Calculated properties

We ran DFT-HSE06 on Cs2NaYbBr6 [Fm-3m] and found that its calculated lowest direct bandgap is 2.63 eV. When a monoclinic tantalum diarsenide (201̄)/trigonal hafnium disulfide (0001) junction is calculated with r2SCAN+rVV10, the minimum interfacial distance is 3.28 Å and the interface dipole is -0.157 eV. When SnInCu₆ [P6̄m2] is calculated with DFT-r2SCAN, the E_form is 0.01 eV per atom. We ran DFT-r2SCAN on Ga₃NiSc₆ [P2₁/m] and found that its shortest Sc–Ni bond length is 2.50 Å and its shortest Sc–Ga bond length is 2.68 Å. We ran DFT-r2SCAN on Sc4ZrCo [P4/mmm] and found that its σ_abs/V for a small spherical nanoparticle in water at λ = 400–700 nm is 19 μm²/μm³ and its σ_abs/V for a small spherical nanoparticle in water at λ = 700–1350 nm is 6.2 μm²/μm³. We ran PBEsol+DMFT on MnCoN2 [P-4m2] (2 + 2 superlattice) and found that its highest long-lived on-site d-electron moment in the paramagnetic (PM) phase is 1.025 Bohr magnetons, its largest instantaneous d-shell magnetic moment is 2.213 Bohr magnetons and its quasiparticle mass enhancement factor m*/mb is 2.058. When SrMgAu2Sn [I-4m2] is calculated with DFT-r2SCAN, the plasma frequency is 4.86 eV, the Fermi-surface rms average of vF is 6.25 ×10⁵ m/s, the figure of merit ρ0λ is 14.7 ×10⁻¹⁶ Ω m², the minimum plasma frequency is 4.83 eV, the maximum plasma frequency is 4.87 eV and the product of resistivity and electron mean free path along the most favourable axis is 13.8 ×10⁻¹⁶ Ω m². When SrCa2As2 [P-3m1] is calculated with r2SCAN+rVV10, the hull distance is 0.0 meV per atom, the atomization energy per atom is 3.90 eV per atom and the density is 3.49 g/cm^3. We ran DFT-HSE06 on NiNa₂O₂ [Cmc2₁] and found that its ε_inf is 3.43, its refractive index is 1.85, its refractive index anisotropy (Δn) is 0.283, its sub-bandgap reflectance is 0.089 and its electronic polarizability is 6.20 Å³ per formula unit. We ran DFT-r2SCAN on CeHf7O16 [P1] and found that its shortest Hf–O bond length is 2.00 Å and its shortest Ce–O bond length is 2.13 Å. When a S antisite on the As site in orpiment (As₂S₃) (site 4e at 0.1 0.31 0.23, in the growth that favours it most) is calculated with r2SCAN+rVV10 with HSE06 band edges (remark: further charges may be stable), the energy of defect formation with the Fermi level at the gap centre is 1.19 eV. We ran DFT-r2SCAN on Fe₂₃B₆ [Cmmm] and found that its energy relative to competing phases is 12 meV per atom, its atomization energy per atom is 5.12 eV per atom and its density of states at the Fermi energy is 0.44 per eV per atom. When Ni₄Nb [R3̄m] is calculated with DFT-r2SCAN, the polycrystalline transverse sound velocity is 2.424 km s⁻¹ and the elastic Debye temperature θD is 353.6 K. We ran r2SCAN+rVV10+SOC on Pb2HfTiSe6 [P-1] and found that its E_form is -0.95 eV per atom. We ran DFT-r2SCAN on double perovskite IrCoLa₂O₆ and found that its E_coh (SOC) is 6.00 eV per atom. We ran DFT-r2SCAN on RhCo₂YB₂ [Cmmm] and found that its E_form is -0.53 eV per atom. We ran DFT-r2SCAN on La4NiSb [P21/m] and found that its net magnetization is 0.00 Bohr magnetons per atom. We ran r2SCAN with HSE06 band edges on a Cd vacancy defect in ordered Mg₀.₁₂₅Cd₀.₈₇₅O [P3m1] (site 3d at 0.5 0.5 0.99) and found that its E(2-/1-) - E_VBM is 1.28 eV and its E_CBM - E(2-/1-) is 0.18 eV. When AlSrON [Pca2₁] (at 600 K) is calculated with DFT-r2SCAN, the wavenumber below which modes carry 50% of the heat in a polycrystal with 100 nm grains is 105 cm-1 and the wavenumber below which modes carry 90% of the heat in a polycrystal with 100 nm grains is 519 cm-1. We ran HSE06+D3 on BNH5Br [Cmc21] and found that its calculated Eg (direct) is 6.684 eV and its 50th-percentile optical transition energy is 11.05 eV. We ran DFT-r2SCAN on Cr3Ni6Rh2 [P-1] and found that its shortest Cr–Ni bond length is 2.47 Å, its nearest-neighbour Ni–Ni distance is 2.50 Å and its shortest Ni–Rh bond length is 2.51 Å. We ran DFT-r2SCAN on ThCr2Si2-type Co₂SrSi₂ [I4/mmm] and found that its phonon free energy Fph(50 K) is 46 meV per atom, its phonon free energy Fph(100 K) is 44 meV per atom, its phonon free energy Fph(200 K) is 31 meV per atom, its phonon free energy Fph(298 K) is 10 meV per atom, its phonon free energy Fph(600 K) is -97 meV per atom and its phonon free energy Fph(1000 K) is -297 meV per atom. When Ba2Au6GeSi [C2/m] is calculated with DFT-r2SCAN, the plasma frequency is 4.43 eV, the Fermi-surface rms average of vF is 7.47 ×10⁵ m/s, the figure of merit ρ0λ is 19.7 ×10⁻¹⁶ Ω m², the minimum plasma frequency is 4.36 eV, the maximum plasma frequency is 4.46 eV and the product of resistivity and electron mean free path along the most favourable axis is 19.3 ×10⁻¹⁶ Ω m². We ran DFT-PBEsol on Co₃YB₂ [P6/mmm] (at 10 GPa) and found that its cell volume per atom is 10.1 Å³/atom. In experiments on Co3YB2 (P6/mmm) at ambient pressure, the volume is 11.01 Å³/atom (diffraction).